DFT results

In the lab, NaV2O5 (Pmmn) shows an optical gap of 0.9 eV (single crystal, 300 K, ellipsometry). sodium vanadium oxide (NaV2O5) (Pmn21) was studied in r2SCAN+U, where its computed electronic band gap equals 1.04 eV. iron vanadium oxide (FeV2O5) (Cmcm) was studied in r2SCAN+U, where its effective electron mass in the b direction equals 3.0 m_0 and its electron effective mass along a equals 3.6 m_0.